Crystal	Space group	Case	Method	Remark	Result	experiment
MnZr4Te8	C2/m	-	r2SCAN+rVV10	-	states at the Fermi level per eV per atom of its element (Mn 3d) 0.22; states at the Fermi level per eV per atom of its element (Zr 4d) 0.79; states at the Fermi level per eV per atom of its element (Te 5s) 0.007; states at the Fermi level per eV per atom of its element (Te 5p) 0.10	-
Rb2CuBr3Cl	Immm	-	r2SCAN+rVV10	-	formation energy -1.41 eV per atom	-
Ra2YRuO6	Fm-3m	-	r²SCAN	-	quadrupole coupling size (Ru) 0.350 MHz; highest NQR line (Ru) 0.105 MHz; field gradient Vzz (O) 5.86 ×10²¹ V/m²; field gradient's asymmetry (O) 0.03; quadrupole coupling size (O) 3.63 MHz; highest NQR line (O) 1.09 MHz	-
bromargyrite (AgBr)	-	-	r²SCAN	-	elastic constant C11 66.5 GPa; elastic constant C12 34.8 GPa; elastic constant C13 34.8 GPa; elastic constant C33 66.5 GPa; elastic constant C44 7.4 GPa; elastic constant C66 7.4 GPa	C11 56.1 GPa (NaCl type, single crystal, 300 K, adiabatic), C12 33 GPa (single crystal, 293 K, ultrasonic), C44 7.2 GPa (rock-salt, single crystal, 300 K)
HfTi3N2	Amm2	-	SevenNet-l3i5 (machine-learned potential)	-	volume 13.2 Å³ per atom	-
V3Cr2Rh	P4/mmm	-	r²SCAN	-	density 7.66 g/cm³	-
ZnAs2	P43212	N on As's site, site 8b at 0.0 0.98 0.87, in the growth that favours it most	r2SCAN with HSE06 band edges	further charges may be stable	formation energy with Fermi level in mid gap 2.41 eV	-
CsMnGa2(PO4)3·2H2O	C2/c	at 300 K	r2SCAN+U	-	cubic forces at classical thermal displacements percent of harmonic 15	-
K5BaNb6O18	Immm	-	r2SCAN+DMFT at 600 K	-	magnetic ions' share of the states at the poorer edge of the gap by DMFT, taken as 0 if there is no gap or a wide band sets it 0.00 %	-
Sc6Co5Cu	Immm	-	r²SCAN	metallic, and in good metals electrons carry most of the heat	bulk over shear modulus 1.57; longitudinal sound speed 5.68 km/s; transverse sound speed 3.34 km/s; mean sound speed 3.70 km/s; Debye temperature 438 K; minimum lattice thermal conductivity 1.1 W/(m K)	-
UMn4P2	P4_2/mnm	-	r²SCAN	metallic, and in good metals electrons carry most of the heat	bulk over shear modulus 1.28; longitudinal sound speed 4.63 km/s; transverse sound speed 2.86 km/s; mean sound speed 3.16 km/s; Debye temperature 381 K; minimum lattice thermal conductivity 0.95 W/(m K)	-
MnTiMoO6	P4_2nm	-	r2SCAN+U	-	density 5.11 g/cm³	-
Nb4ZnGeC2	P-6m2	-	r²SCAN	-	absorption of a small sphere in water (400 to 700 nm) 13 μm²/μm³; absorption of a small sphere in water (700 to 1350 nm) 5.1 μm²/μm³	-
CaMgPtGa	C2/m	-	r²SCAN	-	interband ε2 (3 eV) 7.1; interband ε2 (5 eV) 3.8	-
monolayer SnSe on RuAl(110)	-	-	r2SCAN+rVV10	the sheet didn't stay whole	unrelaxed work of separation 3.01 J/m²; spacing 2.21 Å; work function of the contact 4.86 eV; change of vacuum level on adding the sheet -0.518 eV	-
GeO2	-	Ge migration by the vacancy mechanism, rutile, charge -4	r²SCAN	not checked against measurements	migration barrier (one hop, over the shortest distance, 2.87 Å) 2.08 eV	-
BP3N6	P2_1/c	temp. 300 K	r²SCAN	-	lattice thermal conductivity 83 W/(m K); isotopically pure lattice thermal conductivity 84 W/(m K); lattice thermal conductivity in 100 nm grains 24 W/(m K); lattice thermal diffusivity 39 mm²/s; isochoric heat capacity 2.11 MJ/(m³ K); heat capacity weighted anharmonic linewidth percent of frequency 0.28	-
C13H14Br2	P-1	-	r2SCAN+rVV10 shifted to the HSE06 gap	-	onset of direct absorption at 1 per μm 5.41 eV; calculated onset above band gap 0.13 eV; onset of direct absorption at 10 per μm 6.20 eV; direct absorption at 589 nm 0.00 per μm; efficiency of an ideal solar cell 0.5 μm thick by direct absorption 0.0 %	-
Mn3Co2	P4132	-	r²SCAN	-	largest atomic moment 3.83 μB; magnetisation 1.91 T; size of the spin polarisation at Fermi level 21 %; lead of parallel spins over the best other order -26 meV per magnetic atom	-
Fm-3m Ca(100) on P42/mnm RuO2(110)	-	-	r2SCAN+rVV10	-	work of separation 3.50 J/m²; shortest distance across 2.16 Å; contact potential -2.64 eV	-
Na2Te	Fm-3m	based on the r²SCAN-rVV10 crystal structure	G₀W₀@r2SCAN, plus r2SCAN's shift by spin-orbit coupling	-	calculated least direct gap 3.78 eV	-
La2ScRh4Ga3	P-4m2	-	r²SCAN	-	nearest neighbours (Rh–Ga) 2.47 Å; nearest neighbours (Sc–Rh) 2.63 Å; nearest neighbours (La–Ga) 3.25 Å	-
Ba2LaRuO6	P-1	-	CAM-B3LYP	not the ground state	calculated widest gap near the Fermi level 5.377 eV; calculated gap between filled and empty levels 5.377 eV; largest spin moment on one atom 1.929 μB	ordered moment 1.96 μB (powder, for Ru, neutron diffraction)
BaHgSe2	Pmc2_1	mercury on the barium site (Hg(Ba)), 2a (0, 0.39, 0.32)	HSE06	further charges may be stable	transition level above valence band (+2/0) 0.12 eV; transition level below conduction band (+2/0) 1.45 eV; transition level above valence band (0/-2) 1.45 eV; transition level below conduction band (0/-2) 0.11 eV	-